Simulation summary

DFT-r2SCAN predicts that magnesium dimolybdate (MgMo₂O₇) in Pa3̄, #205 has a G of 22 GPa and a Young's modulus E of 53 GPa. DFT-r2SCAN gives PdZn₂F₈ in C2/m, #12 a G of 25.4 GPa, a Young's modulus E of 69.0 GPa, a ν of 0.36, a density of 4.96 g/cm^3, a B of 80.0 GPa and a universal anisotropy of 1.7. DFT-r2SCAN predicts that CuPtPdTa in I4̄m2, #119 has a G of 82.7 GPa, a Young's modulus E of 222 GPa, a ν of 0.35, a density of 15.5 g/cm^3, a B of 239 GPa and a universal anisotropy of 1.6. Experimentally, NaNbO3 (Pbcm) has a bulk modulus of 157.5 GPa (298 K). Experimentally, NaNbO3 (orthorhombic, Pbcm) has a density of 4.55 g/cm³. DFT-r2SCAN predicts that tetragonal sodium niobium oxide in P4/mbm, #127 has a G of 112 GPa, a Young's modulus E of 269 GPa, a ν of 0.20, a density of 4.58 g/cm^3, a B of 142 GPa and a universal anisotropy of 0.71. Experiment gives ScAl3 (Pm-3m) a shear modulus of 68.4 GPa (polycrystal, ultrasonic pulse echo), a Young's modulus of 166 GPa (L1_2, 298 K), a Poisson's ratio of 0.201, a density of 3.032 g/cm³ (X-ray density) and a bulk modulus of 91.5 GPa (L12 ordered cubic, 298 K). DFT-r2SCAN predicts that L12 scandium trialuminide has a G of 79.7 GPa, a Young's modulus E of 186 GPa, a ν of 0.17, a density of 3.06 g/cm^3, a B of 94.1 GPa and a universal anisotropy of 0.00. DFT-r2SCAN gives In₃Sc₂ in P4/m, #83 a G of 42 GPa and a Young's modulus E of 104 GPa. r2SCAN+U gives ScCoSr₃O₆ in R3̄c, #167 a G of 79.8 GPa, a Young's modulus E of 199 GPa, a ν of 0.25, a density of 5.36 g/cm^3, a B of 130 GPa and a universal anisotropy of 0.26. DFT-r2SCAN predicts that Ni₄Cu₃NaO₁₂ in Im3̄, #204 has a G of 91 GPa and a Young's modulus E of 239 GPa. As measured, Pd5Sr (P6/mmm) has a density of 9.266 g/cm³ (Cu5Ca type). DFT-r2SCAN gives Pd₅Sr in P6/mmm, #191 a G of 49.0 GPa, a Young's modulus E of 130 GPa, a ν of 0.32, a density of 9.24 g/cm^3, a B of 120 GPa and a universal anisotropy of 0.11. DFT-r2SCAN gives Cr3Pd12Cu in P4/mmm a G of 54.9 GPa, a Young's modulus E of 149 GPa, a ν of 0.35, a density of 10.6 g/cm^3, a B of 170 GPa and a universal anisotropy of 1.1. DFT-r2SCAN gives AlZn₂Y in Cmcm, #63 a G of 58.5 GPa, a Young's modulus E of 142 GPa, a ν of 0.21, a density of 5.53 g/cm^3, a B of 82.9 GPa and a universal anisotropy of 0.23. r2SCAN+rVV10 gives Zr2SeS3 in Pmn21 a G of 21.4 GPa, a Young's modulus E of 53.5 GPa, a ν of 0.25, a density of 4.14 g/cm^3, a B of 27.6 GPa and a universal anisotropy of 7.4. r2SCAN+rVV10 gives TaSe3 in P21/m a G of 28.6 GPa, a Young's modulus E of 71.1 GPa, a ν of 0.24, a density of 8.00 g/cm^3, a B of 41.4 GPa and a universal anisotropy of 2.3. DFT-r2SCAN predicts that GaPd₄Mn₃ in I4/mmm, #139 has a G of 63.3 GPa, a Young's modulus E of 166 GPa, a ν of 0.31, a density of 9.32 g/cm^3, a B of 145 GPa and a universal anisotropy of 0.90. DFT-r2SCAN predicts that Co₇V in P6̄m2, #187 has a G of 84 GPa. DFT-r2SCAN gives Sc2Hf3 in Cmcm a G of 51 GPa and a Young's modulus E of 127 GPa. DFT-r2SCAN predicts that Al₂Ir₃Mn in P3̄m1, #164 has a G of 130 GPa and a Young's modulus E of 330 GPa. DFT-r2SCAN predicts that AgGe₃Te₄ in Pm, #6 has a G of 14 GPa and a Young's modulus E of 38 GPa. DFT-PBEsol predicts that ZnV₃ in Cmmm, #65 has a G of 59 GPa and a Young's modulus E of 160 GPa. DFT-r2SCAN predicts that Sn₂PtPd₃La₂ in P3m1, #156 has a G of 34.1 GPa, a Young's modulus E of 91.1 GPa, a ν of 0.33, a density of 9.63 g/cm^3, a B of 87.2 GPa and a universal anisotropy of 0.26. DFT-r2SCAN gives Zn₃ScP₃ in P6₃/mmc, #194 a G of 50.0 GPa, a Young's modulus E of 126 GPa, a ν of 0.26, a density of 4.33 g/cm^3, a B of 85.7 GPa and a universal anisotropy of 0.35. DFT-r2SCAN gives ilmenite-type ZnSnO3 in R-3 a G of 48 GPa and a Young's modulus E of 131 GPa. DFT-r2SCAN predicts that Mg14GaSb in Amm2 has a G of 18.8 GPa, a Young's modulus E of 49.0 GPa, a ν of 0.31, a density of 2.48 g/cm^3, a B of 42.0 GPa and a universal anisotropy of 0.24. r2SCAN+rVV10 gives C₁₄H₁₄N₂NiO₅S₂ in P1̄, #2 a G of 6.5 GPa, a Young's modulus E of 17.0 GPa, a ν of 0.31, a density of 1.81 g/cm^3, a B of 13.9 GPa and a universal anisotropy of 2.8. DFT-r2SCAN predicts that four-layer hexagonal barium ruthenate (no spin) has a G of 57.3 GPa and a Young's modulus E of 151 GPa. r2SCAN+rVV10 predicts that PdSbSe₄ in C2/m, #12 has a G of 13.2 GPa, a Young's modulus E of 35.7 GPa, a ν of 0.35, a density of 6.37 g/cm^3, a B of 33.7 GPa and a universal anisotropy of 4.7. DFT-r2SCAN predicts that Ca2MgIn2 in C2/m has a G of 18.1 GPa, a Young's modulus E of 46.5 GPa, a ν of 0.28, a density of 3.81 g/cm^3, a B of 34.8 GPa and a universal anisotropy of 1.6. DFT-r2SCAN gives PdRhCa₂ in P4/mmm, #123 a G of 24.9 GPa, a Young's modulus E of 66.8 GPa, a ν of 0.34, a density of 5.89 g/cm^3, a B of 69.3 GPa and a universal anisotropy of 0.59. r2SCAN+rVV10 gives TcC₃O₃Cl in I4̄3m, #217 a G of 8.1 GPa, a Young's modulus E of 20.5 GPa, a ν of 0.27, a density of 2.79 g/cm^3, a B of 14.6 GPa and a universal anisotropy of 0.90. DFT-r2SCAN gives Co₂Hf₂Si in Cmmm, #65 a G of 64.3 GPa, a Young's modulus E of 166 GPa, a ν of 0.29, a density of 10.7 g/cm^3, a B of 129 GPa and a universal anisotropy of 0.91. DFT-r2SCAN predicts that Mo₂Sr₃N₆ in Imm2, #44 has a G of 29.7 GPa, a Young's modulus E of 77.1 GPa, a ν of 0.30, a density of 5.09 g/cm^3, a B of 34.2 GPa and a universal anisotropy of 13. DFT-r2SCAN predicts that Ag₆Si in P4/mmm, #123 has a G of 25.4 GPa, a Young's modulus E of 70.1 GPa, a ν of 0.38, a density of 9.04 g/cm^3, a B of 96.9 GPa and a universal anisotropy of 0.65.